What is the ionization energy of thallium? It is 6.11 eV.

Oxygen's ionization energy is 13.62 eV.

Tables give the ionization energy of krypton as 14.00 eV.

Nickel has an ionization energy of 7.64 eV.